## SnH (No. 131)
PBE+rVV10L results
N(E) within ~0.2 eV of E_F: 0.301 states/eV per atom
mean Fermi velocity ⟨v_F⟩: 11.40 10⁵ m/s

## HfSnS2Se2 (P2/m), sheet, 1 layer
r2SCAN+D3(BJ) results
energy of cleavage: 0.30 J m⁻²

## NiRb2Te2 (No. 71), +1% uniaxial strain along [010]
RPBE results
calculated min. direct gap: 0.662 eV

## AlNb3 (No. 71)
PET-OMat-S (machine-learned potential) results
E_form: -0.12 eV per atom
measured: AlNb3 (Pm-3n): formation enthalpy -77 kJ/mol (powder, 298 K, Knudsen effusion vapour pressure)

## AlBe5 (No. 216)
DFT-PBE results
E_form: 0.10 eV per atom

## NaLi4InO4 (P2/m)
r2SCAN+rVV10 results
density: 4.01 g/cm^3
E_compound − E_competing phases: 30 meV atom⁻¹
cohesive energy per atom: 4.11 eV per atom

## rock-salt RbI (No. 225)
DFT-HSE06 results
calculated min. direct gap: 5.022 eV
measured: band gap 6.1 eV (rocksalt)

## Mn3Ni2O8 (No. 12)
r2SCAN+U results
E_form: -1.65 eV per atom

## AlB2-type ScB2
PW91 results
volume per atom: 10.1 Å3/atom
measured: volume 10.08 Å³/atom (diffraction)

## 2H-NbS2 (P63/mmc), sheet, 4 layers
rVV10 results
energy of cleavage: 0.46 J m⁻²

## PdO2 (No. 205)
DFT-r2SCAN results
density: 7.86 g/cm^3
E_compound − E_competing phases: 69 meV atom⁻¹
cohesive energy per atom: 3.64 eV per atom
DOS at E_F: 0.43 per eV per atom
measured: PdO2 (rutile, P42/mnm): density 7.44 g/cm³ (powder, pycnometric)

## Co4I3Br9 (R-3)
r2SCAN+rVV10 results
net magnetization: 0.00 Bohr magnetons per atom

## HfZrC2 (No. 187)
PW91 results
N(E) within ~0.2 eV of E_F: 0.157 states/eV per atom
mean Fermi velocity ⟨v_F⟩: 6.163 10⁵ m/s

## YPS4 (No. 82)
PET-OMat-S+D3(BJ) (machine-learned potential) results
lowest ω_opt(Γ) (< 0 if imaginary): 82.87 cm-1

## Ruddlesden-Popper Mn2Sr3O7
DFT-r2SCAN results
volume per atom: 12.0 Å3/atom

## GeSiC2 (No. 187)
LDA (VWN) results
calculated min. direct gap: 1.510 eV

## SrCsI3 (No. 148)
r2SCAN+rVV10 results
E_form: -1.86 eV per atom

## Na3AlP2 (Ibam)
the Bethe-Salpeter equation (on r2SCAN's bands) results
BSE binding energy of the lowest singlet exciton: 0.215 eV
energy offset ΔE of the lowest optically bright exciton from the lowest singlet state: 45 meV
energy of the first non-dark singlet exciton relative to the lowest singlet: 45 meV

## tetragonal LaC2, at 12 GPa
PET-OMat-S (machine-learned potential) results
volume per atom: 15.3 Å3/atom
measured: LaC2 (I4/mmm) at ambient pressure: volume 16.95 Å³/atom (diffraction)

## Rh3Li2NaO6 (No. 12)
PET-OMAD-S (machine-learned potential) results
speed of sound (shear waves, polycrystal): 3.048 km s⁻¹
Debye characteristic temperature from elastic data: 472.6 K

## Hf2BiTlO6 (No. 26)
DFT-r2SCAN results
E_form: -2.67 eV per atom

## KTcO5P (No. 15)
DFT-r2SCAN results
density: 4.09 g/cm^3
cohesive energy per atom: 5.16 eV per atom

## Mo6ScS8 (No. 148)
r2SCAN+rVV10, from the Fermi surface results
directionally averaged Drude plasma energy: 1.63 eV

## Au3K2 (No. 71)
DFT-r2SCAN results
v_F: 9.51 10⁵ m/s

## SbAs (Pnma)
vdW-DF-cx results
density: 6.34 g/cm^3
DOS at E_F: 0.10 per eV per atom
measured: SbAs (stibarsen, R-3m): density 6.307 g/cm³ (calculated from X-ray cell)

## tetragonal WSrO4
DFT-PBEsol results
G_VRH: 31.99 GPa
Young's modulus (Voigt–Reuss–Hill average): 83.53 GPa
elastic stiffness coefficient c11: 120.2 GPa
elastic stiffness coefficient c12: 64.67 GPa
elastic stiffness coefficient c13: 44.10 GPa
elastic stiffness coefficient c33: 104.2 GPa

## CaSrSiO4 (No. 14)
DD-r2SCANH with spin-orbit coupling results
smallest vertical gap relative to the band gap E_g, both from DD-r2SCANH: 0.00 eV

## CaLi2GeO4 (No. 7)
DFT-r2SCAN results
density: 3.23 g/cm^3
cohesive energy per atom: 4.96 eV per atom

## WP, (100) film, about 8 Å thick, with Bi for the outermost P
RPBE results
work function Φ: 4.25 eV

## AlMg2Li4Si (No. 115)
DFT-HSE06 results
volume per atom: 17.1 Å3/atom

## MgLiKTe2 (No. 119)
HSEsol results
calculated E_g: 2.98 eV

## InCuI4 (No. 215)
r2SCAN+rVV10 results
volume per atom: 39.0 Å3/atom